Calculated properties

| compound | symmetry | measured | functional | result |
|---|---|---|---|---|
| Cs$_{2}$PbBr$_{6}$ | P2$_{1}$/c | - | HSE06 hybrid DFT | calculated smallest direct band-gap energy E$_{g}$,dir 2.28 eV |
| chalcopyrite MgGeP$_{2}$ | - | MgGeP2 (sphalerite, F-43m): band gap 2.0 eV, density 2.92 g/cm³ (298 K, X-ray) | HSE06 hybrid DFT | calculated smallest direct band-gap energy E$_{g}$,dir 2.11 eV; density 2.99 g/cm³; energy above the convex hull of competing phases 3 meV per atom |
| GaPBr$_{4}$Cl$_{4}$ | I$\bar{4}$ | - | r2SCAN+D4 | calculated smallest direct band-gap energy E$_{g}$,dir 2.90 eV |
| Th$_{2}$PON | P3m1 | - | HSE06 hybrid DFT | calculated smallest direct band-gap energy E$_{g}$,dir 2.18 eV; density 9.13 g/cm³ |
| Li$_{2}$HfWO$_{6}$ | R3 | - | HSE06 hybrid DFT | calculated smallest direct band-gap energy E$_{g}$,dir 4.74 eV |
| MgSiN$_{2}$ | Pmc2$_{1}$ | MgSiN2 (Pna21): smallest direct gap 6.35 eV (film, optical transmittance), density 3140 kg/m³, or 3.14 g/cm³ (ceramic, 300 K) | r2SCANh | calculated smallest direct band-gap energy E$_{g}$,dir 4.71 eV; density 3.18 g/cm³; energy above the convex hull of competing phases 74 meV per atom |
| Rb2AgRhI6 | P-3m1 | - | HSE06 hybrid DFT | calculated smallest direct band-gap energy E$_{g}$,dir 1.71 eV |
| LaTiO2N | Imma | - | HSE06 hybrid DFT | calculated smallest direct band-gap energy E$_{g}$,dir 2.06 eV |
| K$_{2}$LuInBr$_{6}$ | Pc | - | HSE06 hybrid DFT | calculated smallest direct band-gap energy E$_{g}$,dir 4.39 eV |
| spinel MgRh$_{2}$O$_{4}$ | - | - | HSE06 hybrid DFT | calculated smallest direct band-gap energy E$_{g}$,dir 3.10 eV |
| LiZnPS$_{4}$ | I$\bar{4}$ | - | HSE06 hybrid DFT | calculated smallest direct band-gap energy E$_{g}$,dir 4.26 eV |
| K$_{3}$As$_{7}$ | R$\bar{3}$ | - | HSE06 hybrid DFT | calculated smallest direct band-gap energy E$_{g}$,dir 1.91 eV |
| CsMoO$_{3}$F | Cm | - | HSE06 hybrid DFT | calculated smallest direct band-gap energy E$_{g}$,dir 4.73 eV |
| K$_{2}$CuTaSe$_{4}$ | Fddd | - | HSE06 hybrid DFT | calculated smallest direct band-gap energy E$_{g}$,dir 2.96 eV |
| NaSbP$_{2}$S$_{6}$ | P2$_{1}$ | - | r2SCAN meta-GGA | calculated smallest direct band-gap energy E$_{g}$,dir 2.50 eV |
| TlTaS$_{3}$ | Pnma | optical gap 0.78 eV (at an unstated temperature) | HSE06 hybrid DFT | calculated smallest direct band-gap energy E$_{g}$,dir 0.94 eV |
| BaGdAuTe$_{3}$ | Cmcm | - | DFT (PBE) | calculated smallest direct band-gap energy E$_{g}$,dir 0.54 eV |
| Na$_{2}$CrO$_{4}$ | Fd$\bar{3}$m | - | PBE+U | calculated smallest direct band-gap energy E$_{g}$,dir 2.65 eV |
| Y$_{4}$Zr$_{3}$O$_{12}$ | P$\bar{1}$ | - | r2SCAN meta-GGA | calculated smallest direct band-gap energy E$_{g}$,dir 4.86 eV |
| NaMgSb | P4/nmm | - | HSEsol | calculated smallest direct band-gap energy E$_{g}$,dir 1.71 eV; calculated band gap including spin-orbit coupling 1.36 eV; density 3.48 g/cm³; energy above the convex hull of competing phases -119 meV per atom |
| LaAlTeO6 | P312 | - | HSE06 hybrid DFT | calculated smallest direct band-gap energy E$_{g}$,dir 5.75 eV; calculated band gap including spin-orbit coupling 5.47 eV |
| TlNi$_{3}$CoO$_{8}$ | R$\bar{3}$m | - | HSE06 hybrid DFT | calculated smallest direct band-gap energy E$_{g}$,dir 2.41 eV |
| FeSbO$_{3}$ | Ima2 | - | r2SCAN meta-GGA | calculated smallest direct band-gap energy E$_{g}$,dir 1.99 eV |
| CaTiN$_{2}$ | I$\bar{4}$2d | - | HSE06 hybrid DFT | calculated smallest direct band-gap energy E$_{g}$,dir 3.83 eV |